Computed values

Crystal & Symmetry & System & Method & Result & observed \\
\hline
SrGa2Al6 & P4/mmm & - & r2SCAN meta-GGA & unscreened intraband plasma energy 6.38 eV; lowest of the three principal unscreened plasma energies 3.70 eV; lowest-energy plasmon 14.05 eV; plasmonic quality factor −ε1/ε2 at 633 nm 0.40; solar absorptance at zero transmittance 24 %; visible light transmittance of a 10 nm film 8 % & - \\
AlSeCl7 & P1 & at 2 GPa & r2SCAN+D3(BJ) & atomic volume 24.0 Å3/atom & AlSeCl7 (P1) at ambient pressure: volume = 28.02 Å³/atom (diffraction) \\
Pd4PtSn & Cmmm & - & r2SCAN meta-GGA & bulk modulus B0 183 GPa & - \\
triclinic copper gold fluoride Cu2AuF6 & P-1 & - & HSE06 hybrid DFT & calculated energy gap 0.67 eV & - \\